Q: What does DFT (r2SCAN) give for Ag6InBi in P-6m2?
A: The colour CIELAB (L*) is 86, the colour CIELAB (a*) is 4, the colour CIELAB (b*) is 2 and the colour CIELAB (C*) is 4.

Q: What does DFT (r2SCAN) give for the (100) face of BaPdSi in P2_13, no. 198 (top layer Si, then Ba)?
A: The work function is 2.96 eV.

Q: What does DFT (r2SCAN) give for the 119Sn Mössbauer parameters of Pt8Cu2Sn in C2/m, no. 12?
A: The isomer shift against CaSnO3 or SnO2 (Sn) is 1.11 mm/s, the quadrupole splitting (Sn) is -0.40 mm/s, the field gradient Vzz (Sn) is 4.44 ×10²¹ V/m² and the field gradient's asymmetry (Sn) is 0.74.

Q: What does DFT (r2SCAN) give for FeSi in Pm-3m (at 600 K) (remark: metallic, and in good metals electrons carry most of the heat; by r2SCAN, their part is 59 W/(m K) at 300 K; the lattice part leaves out scattering by electrons, so may be too high)?
A: The lattice thermal conductivity is 19 W/(m K), the isotopically pure lattice thermal conductivity is 20 W/(m K), the lattice thermal conductivity in 100 nm grains is 16 W/(m K), the lattice thermal diffusivity is 5.0 mm²/s, the isochoric heat capacity is 3.89 MJ/(m³ K) and the heat capacity weighted anharmonic linewidth percent of frequency is 1.3.

Task: estimate the r2SCAN+rVV10 shifted to the HSE06 gap result for CsAg2I3 in Pnma.
Answer: refractive index at 589 nm (along a) 2.13, refractive index at 589 nm (along b) 2.08 and refractive index at 589 nm (along c) 2.15

Experiment gives UPTe (I4/mmm) a saturation moment per atom of 0.4567 μB (5 K, spontaneous moment from easy-axis magnetisation).
Task: estimate the hybrid DFT (HSE06) result for UPTe in I4/mmm, no. 139.
Answer: net moment 0.68 μB/atom

Task: estimate the DFT (r2SCAN) result for BaCaGe in P4/nmm, no. 129.
Answer: volume 34.0 Å³/atom

Task: estimate the DFT (r2SCAN) result for SrCu2Sn2 in C2/m, no. 12 (remark: metallic, and in good metals electrons carry most of the heat).
Answer: electronic thermal conductivity by Wiedemann Franz at 300 K 38 W/(m K), bulk over shear modulus 1.79, longitudinal sound speed 3.99 km/s, transverse sound speed 2.26 km/s, mean sound speed 2.51 km/s, Debye temperature 265 K and minimum lattice thermal conductivity 0.60 W/(m K)

Task: estimate the r2SCAN+rVV10 result for ZnTiO3(0001) with a SrO(100) overlayer.
Answer: work of separation 1.22 J/m², shortest distance across 1.91 Å and interface dipole -0.81 eV

Q: What does r2SCAN+rVV10 give for NaH3 in C2/m?
A: The energy above hull is 68 meV/atom, the cohesive energy is 2.12 eV/atom and the density is 0.81 g/cm³.

Task: estimate the r2SCAN+rVV10 result for Co(0001) on YVO4(110) (zircon structure).
Answer: spacing 1.57 Å

Task: estimate the DFT (r2SCAN) result for Tl2GeS4 in P-1, no. 2.
Answer: electronic permittivity by r2SCAN 6.36

Q: What does DFT (r2SCAN) give for BaZn3Sn4O12 in Im-3, no. 204 (temp. 300 K)?
A: The frequency below which heat is carried (50%) is 82 cm-1 and the frequency below which heat is carried (90%) is 210 cm-1.

Q: What does HSE12 give for MgYAu2Cd2 in P-3m1, no. 164 ((0001)-plane biaxial strain: +1%)?
A: The lowest optical phonon at the zone centre (negative if imaginary) is 48.54 cm⁻¹.

Task: estimate the r2SCAN+U result for the (001) surface of double perovskite Sr2NiTeO6 in C2/m (ending in half a plane of Ni over O).
Answer: moment within spheres of topmost atoms (Ni) 1.52 μB

Task: estimate the DFT (r2SCAN) result for La5Y6Sc in C2/m, no. 12.
Answer: electrons per atom (filled shells, La 5d) 2.5, band centre from the Fermi level (filled shells, La 5d) -0.98 eV, electrons per atom (filled shells, La 4f) 0.1, band centre from the Fermi level (filled shells, La 4f) -0.59 eV, electrons per atom (filled shells, Y 4d) 1.9 and band centre from the Fermi level (filled shells, Y 4d) -0.90 eV

Task: estimate the Boltzmann equation in r2SCAN+rVV10 result for CuCdMnPtO6 in Pmma, no. 51 (temperature: 300).
Answer: mean width of the phonons, as a share of their frequency, in r2SCAN with dispersion forces at 300 K 0.9 % and share of the lattice thermal conductivity that is tunnelling between modes at 300 K by the Boltzmann equation in r2SCAN 1.93 %

Task: estimate the WC result for TaAg2Al2Ge in I4/mmm, no. 139 (keeping the TaNi2Al2Ge lattice).
Answer: density of states within about 0.4 eV of the Fermi level 0.466 states/eV per atom

Task: estimate the DFT (r2SCAN) result for Sc8CuIn3 in P6_3mc, no. 186.
Answer: volume 22.2 Å³/atom

Task: estimate the r2SCAN+rVV10 result for La4CoBiSb in Cmcm, no. 63.
Answer: states at the Fermi level per eV per atom of its element (Sb 5p) 0.099

Q: What does r2SCAN+rVV10 give for Ba2LaGaTe5 in P-1, no. 2?
A: The mean Bader charge (Ba) is 1.43 e, the mean Bader charge (La) is 1.73 e, the mean Bader charge (Ga) is 0.65 e and the mean Bader charge (Te) is -1.05 e.

Task: estimate the r2SCAN+rVV10 result for Hg3ZnTe4 in I-42m.
Answer: states at Fermi level with spin-orbit coupling 0.00 per eV per atom

Q: What does DFT (PBEsol) give for MoNiCu2 in P4mm?
A: The lowest optical phonon at the zone centre (negative if imaginary) is 136.9 cm⁻¹, the resistivity from phonons at 300 K (in the basal plane) is 14.89 μΩ cm, the resistivity from phonons at 300 K (along c) is 28.83 μΩ cm, the electron-phonon coupling constant λ is 0.402 and the electrons' mean free path at 300 K is 5.853 nm.

Q: What does DFT (r2SCAN) give for Ta4SiSb2 in I4/mcm, no. 140?
A: The field gradient Vzz (Sb) is 6.83 ×10²¹ V/m², the field gradient's asymmetry (Sb) is 0.03, the quadrupole coupling size (Sb) is 89.7 MHz and the highest NQR line (Sb) is 26.9 MHz.